Computed values

When rock-salt BaSe (at p = 2 GPa) is calculated with PBEsol, the Hill-averaged Poisson ratio is 0.283, the longitudinal sound speed in the polycrystalline material is 3.929 km s⁻¹, the vt (polycrystal) is 2.159 km s⁻¹ and the θD from elastic constants is 221.9 K. We ran MACE-MPA-0+D3(BJ) (machine-learned potential) on a 2D sheet of Sb2AsClBr2 [Pmn2_1, #31] (2L) (remark: doubtful: the cells may differ in a second way, such as a distortion that only some of them made, so their differences needn't come from the stated change) and found that its cleaving energy is -0.4 J/m2. When a sheet of BAs [P63/mmc] (3 layers) is calculated with LDA (remark: doubtful: the reference from which the result counts may be unsound), the cleaving energy is 0.1 J/m2. We ran r2SCAN+rVV10 on TlGaS2 [I4/mcm, #140] (remark: the crystal is unstable) and found that its negative of the reaction energy for O2 uptake is 4.17 eV per molecule. We ran HSE06 on SiAsCl [Pmn2_1, #31] and found that its computed direct band gap is 2.80 eV. We ran HSE06 on BC2N [P222_1, #17] and found that its computed E_gap is 3.3 eV. In the lab, BC2N (phase not stated) shows a band gap of 2.0 eV. When half-Heusler TiCoSb (at p = 2 GPa) is calculated with B3LYP, the computed smallest direct gap is 3.016 eV. When RbMnF4 [R-3, #148] is calculated with PBE, the largest atom-resolved magnetic moment is 3.09 Bohr magnetons, the magnetisation μ0M is 0.44 T and the energy change from FM to the most stable non-FM ordering is 9 meV per magnetic atom. Experimentally, RbMnF4 (P21/c) has an ordered moment of 2.97 μB (for Mn, 1.5 K, neutron powder diffraction). When A15 Zr3Sn is calculated with r²SCAN, the atomic volume is 22 A^3/atom. In experiments on it, the volume is 22.31 Å³/atom (diffraction). We ran VASP (PBEsol) on phosphorus-doped CuGaSe2 with a dopant concentration of 10^19 cm⁻³, grown at 850 °C and a hydrogen partial pressure of 10^0 bar with anion and copper shares of 0.1 and 1 respectively and found that its acceptor binding energy is 0.0408 eV and its dopant supersaturation is -0.258 eV. We ran r²SCAN on MgSiO3 [Pbcn, #60] and found that its low-frequency dielectric constant is 7. As measured, MgSiO3 (phase not stated) has a static permittivity of 6 (ceramic, at 1 MHz). When Cs2InCl5 [P4/mmm, #123] is calculated with r2SCAN+rVV10, the computed E_gap is 3.4 eV.